DFT results

We ran r²SCAN on ZrLiCsF6 in P6322, No. 182 and found that its D_calc is 3.42 g/cc and its cohesive energy of the solid is 5.13 eV atom⁻¹.

We ran r²SCAN on WScF6 in Fm-3m, No. 225 and found that its D_calc is 4.24 g/cc, its E_compound − E_competing phases is 167 meV/atom and its cohesive energy of the solid is 5.38 eV atom⁻¹.

When GaTlSb2O8 in Imm2, No. 44 is calculated with r2SCAN+rVV10, the D_calc is 7.58 g/cc and the cohesive energy of the solid is 4.33 eV atom⁻¹.

We ran PBEsol on YTlS2 in R-3m and found that its D_calc is 5.925 g/cc, its mean nearest-neighbour distance is 2.839 Å, its cell length a is 3.961 Å, its lattice constant c is 22.11 Å and its mean distance d_avg of the 6 nearest atoms from the S site is 2.950 Å. When YTlS2 (R-3m) is measured, a = 4.04, c = 22.47 Å (alpha-NaFeO2 type).

We ran r2SCAN+rVV10 on HgCs2GePo4 in I-42m, No. 121 and found that its D_calc is 7.13 g/cc and its cohesive energy of the solid is 2.52 eV atom⁻¹.

We ran r²SCAN on NaGeB3 in Amm2, No. 38 and found that its D_calc is 3.41 g/cc and its cohesive energy of the solid is 4.84 eV atom⁻¹.

We ran r2SCAN+rVV10 on CNI in R3m, No. 160 and found that its D_calc is 3.40 g/cc, its E_compound − E_competing phases is 602 meV/atom and its cohesive energy of the solid is 4.07 eV atom⁻¹.

We ran r²SCAN on thallium(I) orthovanadate in Imm2, No. 44 and found that its D_calc is 7.68 g/cc and its cohesive energy of the solid is 4.46 eV atom⁻¹.

When TaInF6 in R-3, No. 148 is calculated with r²SCAN, the D_calc is 4.47 g/cc and the cohesive energy of the solid is 5.07 eV atom⁻¹.

When Ga5CoSc in P4/mmm, No. 123 is calculated with r²SCAN, the D_calc is 6.81 g/cc, the E_compound − E_competing phases is -22 meV/atom, the cohesive energy of the solid is 3.71 eV atom⁻¹ and the density of states at the Fermi level is 0.29 per eV per atom.

We ran r²SCAN on Au5Li in P-62m, No. 189 and found that its D_calc is 16.19 g/cc, its E_compound − E_competing phases is 26 meV/atom, its cohesive energy of the solid is 3.34 eV atom⁻¹ and its density of states at the Fermi level is 0.25 per eV per atom.

When niobium dicarbide in P6/mmm, No. 191 is calculated with PBE, the D_calc is 3.53 g/cc, the E_compound − E_competing phases is 1189 meV/atom, the cohesive energy of the solid is 6.76 eV atom⁻¹ and the density of states at the Fermi level is 0.39 per eV per atom.

When NbCuO3 in C2/m, No. 12 is calculated with r²SCAN, the D_calc is 4.93 g/cc, the E_compound − E_competing phases is 31 meV/atom and the cohesive energy of the solid is 5.91 eV atom⁻¹.

When ordered Rb0.5Na0.5F in P4/mmm, No. 123 is calculated with r²SCAN, the D_calc is 3.35 g/cc and the cohesive energy of the solid is 3.70 eV atom⁻¹.

We ran r²SCAN on B20 iron germanide in P213, No. 198 and found that its D_calc is 8.10 g/cc, its E_compound − E_competing phases is 164 meV/atom, its cohesive energy of the solid is 4.16 eV atom⁻¹ and its density of states at the Fermi level is 0.30 per eV per atom.

When GaTc2U in P63/mmc, No. 194 is calculated with PBE, the D_calc is 11.12 g/cc, the cohesive energy of the solid is 5.88 eV atom⁻¹ and the density of states at the Fermi level is 0.97 per eV per atom.

We ran r2SCAN+D4 on S4O7Cl6 in C2, No. 5 and found that its D_calc is 2.21 g/cc and its E_compound − E_competing phases is 102 meV/atom.

When Bi3Mn4Sb in P-6m2, No. 187 is calculated with r²SCAN, the D_calc is 8.49 g/cc, the E_compound − E_competing phases is 3 meV/atom, the cohesive energy of the solid is 2.88 eV atom⁻¹ and the density of states at the Fermi level is 0.38 per eV per atom.

We ran r²SCAN on ZnCuNi2 in I-4m2, No. 119 and found that its D_calc is 9.11 g/cc, its E_compound − E_competing phases is 50 meV/atom, its cohesive energy of the solid is 3.74 eV atom⁻¹ and its density of states at the Fermi level is 0.70 per eV per atom.

We ran r²SCAN on ZrGeC2 in R3m and found that its D_calc is 5.440 g/cc, its mean nearest-neighbour distance is 2.050 Å, its cell length a is 3.403 Å, its lattice constant c is 17.16 Å and its mean distance d_avg of the 4 nearest atoms from the Ge site is 2.048 Å.

When Ta2MoAu in Fm-3m is calculated with r2SCAN+rVV10, the D_calc is 15.98 g/cc, the cohesive energy of the solid is 6.58 eV atom⁻¹ and the density of states at the Fermi level is 0.61 per eV per atom.

We ran r²SCAN on MnFeSi3 in Pcc2 and found that its D_calc is 5.36 g/cc, its E_compound − E_competing phases is 181 meV/atom and its cohesive energy of the solid is 4.50 eV atom⁻¹.

We ran r²SCAN on OsMn2 in Pnma, No. 62 and found that its D_calc is 12.20 g/cc, its cohesive energy of the solid is 4.92 eV atom⁻¹ and its density of states at the Fermi level is 0.70 per eV per atom.

We ran r2SCAN+rVV10 on thallium iodide in P63/mmc, No. 194 and found that its D_calc is 6.55 g/cc, its E_compound − E_competing phases is 30 meV/atom and its cohesive energy of the solid is 2.60 eV atom⁻¹. Experimentally, TlI (Cmcm) has a cohesive energy of 425 kJ/mol (heats of formation). Experimentally, TlI (yellow rhombic, Cmcm) has a density of 7.1 g/cm³.

We ran PBE on silver chromium disulfide in C2/m, No. 12 and found that its D_calc is 4.77 g/cc, its E_compound − E_competing phases is -6 meV/atom and its cohesive energy of the solid is 3.71 eV atom⁻¹.

When Sr3V2O8 in R-3m is calculated with r²SCAN, the D_calc is 4.48 g/cc, the E_compound − E_competing phases is -101 meV/atom and the cohesive energy of the solid is 6.01 eV atom⁻¹.

When Nb2CSn MAX phase in P63/mmc, No. 194 is calculated with PBEsol, the D_calc is 8.446 g/cc, the mean nearest-neighbour distance is 2.380 Å, the cell length a is 3.233 Å, the lattice constant c is 13.75 Å and the mean distance d_avg of the 6 nearest atoms from the Sn site is 2.963 Å. In the lab, Nb2CSn (P63/mmc) shows a density of 8.4 g/cm³ and a = 3.241, c = 13.802 Å.

When CuMn2F6 in P21/c is calculated with r2SCAN+U, the D_calc is 4.26 g/cc and the E_compound − E_competing phases is 15 meV/atom.

When PdThLu in Pnma, No. 62 is calculated with r²SCAN, the D_calc is 11.12 g/cc, the E_compound − E_competing phases is 124 meV/atom, the cohesive energy of the solid is 5.30 eV atom⁻¹ and the density of states at the Fermi level is 1.04 per eV per atom.

When MnCuO3 in P-1, No. 2 is calculated with r2SCAN+U, the D_calc is 5.71 g/cc and the E_compound − E_competing phases is 6 meV/atom.

When BiCaLi2 in Fm-3m, No. 225 is calculated with r²SCAN, the D_calc is 4.66 g/cc, the E_compound − E_competing phases is 263 meV/atom and the density of states at the Fermi level is 0.41 per eV per atom.

We ran r²SCAN on TiLaBO5 in P31, No. 144 and found that its D_calc is 4.79 g/cc, its E_compound − E_competing phases is 58 meV/atom and its cohesive energy of the solid is 6.91 eV atom⁻¹.